Simulation summary

r2SCAN predicts that a (001) slab of strontium orthostannate (P4<sub>2</sub>/ncm) has a surface ionisation energy of 4.41 eV. r2SCAN gives In<sub>2</sub>SbSe (P4/mmm) (lattice parameters set to In<sub>2</sub>SbTe values) an average DOS within approximately ±0.2 eV of the Fermi level of 0.360 states/eV per atom and a Fermi velocity averaged over the Fermi surface of 9.018 10⁵ m/s. r2SCAN+rVV10 predicts that CrTl<sub>3</sub>Se<sub>4</sub> (I-43m) has a ΔH<sub>f</sub> of -0.46 eV/atom. BEEF-vdW gives 2H-zinc sulfide a computed direct band gap of 2.13 eV. In experiments on ZnS (P63mc), the band gap is 3.91 eV (2H, 2 K, gap at Gamma). HSE06+D3 gives CaClI (C2/m) (under 2 GPa pressure) a lowest zone-center optical phonon frequency (negative if imaginary) of 42.05 1/cm. r2SCAN+rVV10 gives LuLaBa<sub>3</sub>S<sub>6</sub> (R-3c) an electron effective mass for density of states calculations of 5.2 mₑ, an effective density of states for electrons at T = 300 K of 3e+20 cm^-3, an energy separation to the next conduction band of 0.23 eV, an effective mass of holes of 2.7 mₑ, a density-of-states mass m<sub>d</sub>* for holes of 4.8 mₑ and an effective density of states in the valence band at 300 K of 2.6e+20 cm^-3. r2SCAN gives AlAu<sub>8</sub>Cu<sub>2</sub> (C2/m) a ΔH<sub>f</sub> of -0.09 eV/atom. HSE06 gives VCeKO<sub>5</sub> (C2/c) a computed direct band gap of 3.93 eV, a computed E<sub>g</sub>^SOC of 3.85 eV and a computed smallest direct gap including spin–orbit coupling (SOC) of 3.85 eV. r2SCAN+rVV10 predicts that HgK<sub>2</sub>GeBr<sub>6</sub> (R3) has a mean net atomic charge of K from Bader analysis of 0.87 e, a mean net atomic charge of Hg from Bader analysis of 0.75 e, a mean net atomic charge of Ge from Bader analysis of 1.02 e and a mean net atomic charge of Br from Bader analysis of -0.59 e. r2SCAN+D3(BJ)-ATM+SOC predicts that a neutral Se vacancy (site 2 of 3) in MgCa<sub>4</sub>Se<sub>5</sub> (R-3m) (40-atom supercell, referenced to the pure elements) (remark: doubtful: it includes the strain energy of another functional's geometry) has an E<sub>form</sub> of 5.29 eV. r2SCAN+rVV10 predicts that BiSnIn (I4<sub>1</sub>md) has a ΔH<sub>f</sub> of 0.04 eV/atom. r2SCAN predicts that RbYTe<sub>2</sub>O<sub>6</sub> (Pnma) has a 4p orbital population per Rb atom (occupied states) of 6.0, a centroid of the occupied Rb 4p PDOS (E<sub>VBM</sub> = 0) of -8.82 eV, a 4d orbital population per Y atom (occupied states) of 1.2, a centroid of the occupied Y 4d PDOS (E<sub>VBM</sub> = 0) of -2.98 eV, a 5s orbital population per Te atom (occupied states) of 1.2 and a centroid of the occupied Te 5s PDOS (E<sub>VBM</sub> = 0) of -8.05 eV. r2SCAN gives Tl<sub>3</sub>Dy (Pm-3m) a bulk modulus K of 56 GPa. r2SCAN predicts that ScPt6Zn (P4/mmm) has a G of 89.8 GPa, a Young's modulus (Y) of 238 GPa, a Poisson's ratio (μ) of 0.32, a ρ<sub>calc</sub> of 17.4 g/cm^3, a bulk modulus B of 227 GPa and an A<sub>U</sub> of 0.37. r2SCAN gives V<sub>2</sub>Sc<sub>5</sub>MgLiN<sub>8</sub> (R3m) a computed energy band gap of 0.00 eV. r2SCAN with HSE06 band edges gives a Sr vacancy in strontium stannate (Cmcm) (remark: further charges may be stable) an emission linewidth at 300 K for electron capture by the -1 charge state of 0.64 eV. rVV10 predicts that a 2D form of MoSnPtS<sub>6</sub> (P312) (number of layers: 3) has an energy of cleavage of 0.36 J/m2. SevenNet-0 (machine-learned potential) gives In<sub>3</sub>Ni<sub>2</sub>Co (P4/mmm) a bulk modulus K of 133 GPa. r2SCAN gives RuLa<sub>2</sub> (Pnma) a wavelength of the reflectance dip of 650 nm and a reflectivity at the dip wavelength of 49 %. r2SCAN predicts that a (111) slab of ZrThSb (P4/nmm) has a specific surface energy of 1.31 J/m2. r2SCAN predicts that CuBa<sub>2</sub>O<sub>2</sub>F<sub>2</sub> (I4/mmm) has an E above hull of 7 meV atom⁻¹, an E<sub>coh</sub> of 5.05 eV/atom and a ρ<sub>calc</sub> of 6.06 g/cm^3. r2SCAN+rVV10 predicts that Sr<sub>2</sub>OI<sub>2</sub> (Ibam) has an elastic stiffness constant C<sub>44</sub> of 7.6 GPa, an elastic stiffness constant C<sub>55</sub> of 19.4 GPa and an elastic stiffness constant C<sub>66</sub> of 8.2 GPa. MACE-MPA-0 (machine-learned potential) predicts that La<sub>4</sub>Si<sub>3</sub>GeO<sub>14</sub> (Pm) has an atomic volume of 15.4 Å³/atom. HSE06 predicts that CuKH<sub>2</sub> (C2/m) has a lowest zone-center optical phonon frequency (negative if imaginary) of 56.95 1/cm. r2SCAN gives CeK<sub>2</sub>TeO<sub>6</sub> (Fm-3m) a band gap E<sub>g</sub> neglecting spin-orbit coupling (r2SCAN) of 1.93 eV. r2SCAN gives Rh<sub>4</sub>HfY<sub>3</sub> (P4/mmm) a d<sub>NN</sub>(Hf–Rh) of 2.80 Å and a d<sub>NN</sub>(Y–Rh) of 2.92 Å. PBEsol predicts that Al<sub>4</sub>Ni<sub>3</sub>Ru (P4/mmm) (remark: without LO-TO splitting) has a highest optical phonon frequency at Γ of 391 1/cm. r2SCAN+rVV10 gives AgCu2GaTe4 (I-42m) a bulk modulus K of 57 GPa. PET-OMat-S (machine-learned potential) predicts that Nb<sub>2</sub>Hf<sub>2</sub>CN<sub>3</sub> (P2/m) has an atomic volume of 11.5 Å³/atom. HSE06 predicts that Mn<sub>3</sub>K<sub>2</sub>Br<sub>8</sub> (C2/m) has a computed energy band gap of 4.54 eV. r2SCAN+rVV10 gives δ-Ni<sub>2</sub>Si (101)/pyrite-type PdAs<sub>2</sub> (111) an ideal work of separation (W<sub>sep</sub>) of 2.63 J/m2, a shortest distance across the interface of 2.28 Å and a CPD of 0.451 eV. a hybrid's calculation of manganese's light (HSE06 ΔSCF on r2SCAN+U's structure, scaled to measurement) gives ZrCa<sub>2</sub>O<sub>4</sub> (Pbam) a Mn²⁺ photoluminescence (PL) energy of 1.582 eV.